DFT results

According to PET-OMat-S (machine-learned potential), LuScN₂ [P3m1, No. 156] has a lowest ω_opt(Γ) (< 0 if imaginary) of 62.33 1/cm. According to r2SCAN, BaNi2In3 [Cmcm] has an imaginary part of the interband dielectric function at 0.5 eV of 77, an imaginary part of the interband dielectric function at 0.75 eV of 35, an imaginary part of the interband dielectric function at 1 eV of 25, an imaginary part of the interband dielectric function at 1.25 eV of 21, an imaginary part of the interband dielectric function at 1.5 eV of 18 and an imaginary part of the interband dielectric function at 2 eV of 15. According to r2SCAN, CaAg₂V₄O₁₂ [P4/nbm, No. 125] has a B0 of 65 GPa. At the r2SCAN level, C16H16CdN6O8 [P-1] shows a r2SCAN-calculated gap in the absence of spin-orbit effects of 3.20 eV. At the PBEsol level, CaRuIrAs₂ [I4̄m2, No. 119] shows a lowest ω_opt(Γ) (< 0 if imaginary) of 108.2 1/cm. According to r2SCAN, Hf₂Ru₆B [Fm3̄m, No. 225] has a stiffness coefficient c11 of 364 GPa, a stiffness coefficient c12 of 206 GPa and a stiffness coefficient c44 of 132 GPa. According to PBEsol, Cs₂AgI [P4/mmm, No. 123] has a lowest ω_opt(Γ) (< 0 if imaginary) of 39.19 1/cm, a mean high-frequency relative permittivity of 5.114 and a long-wavelength index of refraction (isotropic average) of 2.261. According to HSE06, AlSc₂In₂N₅ [Imm2, No. 44] has a theoretical band gap Eg of 2.7 eV. At the r2SCAN level, KH₄F₅ [I4₁/a, No. 88] shows a band-gap shift per unit pressure of 110 meV/GPa, a theoretical dE_g/d ln V of -1.54 eV, a theoretical direct band gap deformation potential ∂Eg,dir/∂ln V of -1.54 eV and an incompressibility K of 14.0 GPa. At the mBEEF level, Zr₂RuIn [P4/mmm, No. 123] shows a cell volume per atom of 20 Å3/atom. At the r2SCAN level, silver nitrate [R3c, No. 161] (remark: signs depend on the cell's orientation) shows a SHG coefficient d22 of -10.1 pm/V, a SHG coefficient d31 of 7.42 pm/V and a SHG coefficient d33 of 3.99 pm/V. At the r2SCAN level, cadmium diphosphide [I4₁22, No. 98] shows a theoretical Eg^dir of 1.77 eV. When CdP2 (P43212) is measured, the band gap is 2.02 eV (single crystal, 293 K).